First-principles data

At the DFT-PBEsol level, WRu3CoSi5 (110) (P4mm, tetragonal) (4.1 Å thick film) shows a γ_surf of 1.76 J/m². At the r2SCAN+rVV10 level, InTe (P-6m2, hexagonal) shows a theoretical band-gap energy of 0.75 eV. In the lab, InTe (I4/mcm) shows a band gap of 0.22 eV (polycrystal, optical absorption). According to PET-MAD-S 1.6 (machine-learned potential), TiNbSiGe (Pmm2, orthorhombic) (remark: doubtful: it relaxed to a cell whose proportions differ from the given one's by over 8%) has a mean atomic volume of 16.1 Å3/atom. At the DFT (r2SCAN) level, the (114) surface of Mn5Ga2Al (I4/mmm) shows a γ_surf of 1.36 J/m². According to hybrid DFT (HSE06), BaAgSeF (102) (P4/nmm, tetragonal) (outermost layer AgF, subsurface Se, from the bulk band edges) has an E_vac − E_CBM of 2.31 eV. According to r2SCAN+U, La2CoPtO6 (R-3, rhombohedral) has a per-atom electron population of the occupied Pt(5d) states of 7.6, a Pt 5d-band center vs. VBM (occupied states) of -3.81 eV, a per-atom electron population of the occupied O(2p) states of 4.9 and an O 2p-band center vs. VBM (occupied states) of -3.25 eV. At the r2SCAN+rVV10 level, NaTlBeCl4 (P2_1/m, monoclinic) shows a me* of 0.93 mₑ. According to DFT (r2SCAN), Li2GdIO6 (R-3) has an opposite-spin valence band edge below the VBM of 0.11 eV and an energy separation between the spin-up and spin-down conduction band minima of 0.21 eV. At the r2SCAN+rVV10 level, the R3m NiS(11-20)/C2/m Y2Si2O7(110) interface (remark: this method failed a lab check: work of separation) shows a work of separation of 0.66 J/m². At the WC level, MnSn4 (Fmmm, orthorhombic) shows a density of states N(E) averaged over approximately EF ± 0.4 eV of 0.544 states/eV per atom and a highest spin moment of any atom of 2.611 μB. According to r2SCAN+rVV10 with HSE06 band edges, the I4_1/amd HfSiO4(110)/P4_2/mnm MgH2(100) heterojunction, lattice match 2 has a valence band offset Ev(film) − Ev(substrate) of -1.18 eV and a conduction band offset Ec(film) − Ec(substrate) of 1.23 eV. At the r2SCAN+SOC level, ScNbPt2Sn2 (Pmn21) (remark: The undoped crystal's own electrons and holes change the coefficient by 10 μV/K or more up to 10¹⁸ per cm³ at 600 K and up to 10¹⁹ at 900 K, and the second set's often at heavier doping and lower temperature too. Those values, of which some even have their sign reversed, hang on the gap, and on giving electrons and holes the same relaxation time. HSE06 gives these bands a gap of 0.88 eV) shows an intrinsic carrier concentration at room temperature of 6.3e+14 per cm³, an intrinsic carrier concentration at 600 K of 5.2e+17 per cm³ and an intrinsic carrier concentration at 900 K of 6.8e+18 per cm³.